DFT results

When Zn4Sn3SiP8 (space group C2) ((001) in-plane biaxial strain of +2.4%) is calculated with r²SCAN, the calculated band gap is 1.17 eV. We ran HSEsol on La4YCu5 (space group P4/mmm) and found that its calculated band gap is 0.00 eV. We ran optPBE-vdW on Sn11C (space group P3m1) and found that its calculated band gap is 0.00 eV. When HgS (P3221) is measured, the band gap is 2.0 eV. We ran HSE on mercuric sulfide (space group C2/c) and found that its calculated band gap is 2.34 eV. We ran LAK on Hf3GeSn2 (space group P3m1) (in the Pb3GeSn2 lattice) and found that its calculated band gap is 0.00 eV. We ran HSE on Rb2Sn2O3 (space group R-3m) and found that its calculated band gap is 1.74 eV. We ran HSE on BaSnGeO5 (space group C2/c) and found that its calculated band gap is 4.06 eV. We ran HSE on Cs3MoBr7 (space group Cm) and found that its calculated band gap is 1.17 eV. We ran HISS on NaLuTe2 (space group P-6m2) and found that its calculated band gap is 0.00 eV. We ran HSE on ScCrFe (space group C2/m) and found that its calculated band gap is 0.00 eV. When Nb2CoIrGe2 (space group Pm) is calculated with r²SCAN, the calculated band gap is 0.98 eV. When Rb2CaCu2Cl6 (space group C2/m) is calculated with HSE, the calculated band gap is 4.19 eV. We ran WC on Ir2PdGa3 (space group P4/mmm) and found that its calculated band gap is 0.00 eV. We ran HSE on TlCu(SO4)2 (space group P-3) and found that its calculated band gap is 1.26 eV. When Ag3NbSeTe3 (space group R3m) (on the lattice of K3NbSeTe3) is calculated with HSE, the calculated band gap is 1.64 eV. We ran HSE on Y2Br5 (space group P2_1/m) and found that its calculated band gap is 1.01 eV. When RbSbS2 (space group Cc) is calculated with r²SCAN+rVV10, the calculated band gap is 2.17 eV. When In2GaF5 (space group C2/c) is calculated with GW (G0W0 from r²SCAN), the calculated band gap is 4.15 eV. When AgScZrS4 (space group Imma) is calculated with r²SCAN, the calculated band gap is 0.83 eV. We ran HSE on PtAsS (space group P213) and found that its calculated band gap is 0.00 eV. We ran r²SCAN+rVV10 on Sn2AsTe (space group R-3m) and found that its calculated band gap is 0.00 eV. We ran WC on ScPtCu (space group I4mm) and found that its calculated band gap is 0.00 eV. When ZrTe3O8 (space group Ia-3) is calculated with r²SCAN0, the calculated band gap is 6.26 eV. We ran HSE on Y6MgSe8 (space group Fm-3m) and found that its calculated band gap is 0.00 eV. When AlSc2Ga2N5 (space group R-3m) is calculated with DD-r²SCANH, the calculated band gap is 2.07 eV. We ran r²SCAN+rVV10 on PtC2N2H8Cl2 (space group P-1) and found that its calculated band gap is 2.09 eV. When Y7RuBr12 (space group R-3) is calculated with r²SCAN+rVV10, the calculated band gap is 0.00 eV. As measured, C40H42 (P-1) has an optical gap of 2.47 eV (film, optical absorption onset). We ran mBEEF on C40H42 (space group P-1) and found that its calculated band gap is 1.69 eV. In experiments on Zr2Si (tetragonal, I4/mcm), the band gap is 0 eV (metallic, no gap). When dizirconium silicide (space group P4/nmm) is calculated with HSE, the calculated band gap is 0.00 eV. We ran HISS+SOC on C26H26Br2N2S3 (space group P-1) and found that its calculated band gap is 1.70 eV. We ran HSE on Li4PbTiO6 (space group C2) and found that its calculated band gap is 3.74 eV. When LaScW2C3 (space group Cm) is calculated with r²SCAN, the calculated band gap is 0.00 eV.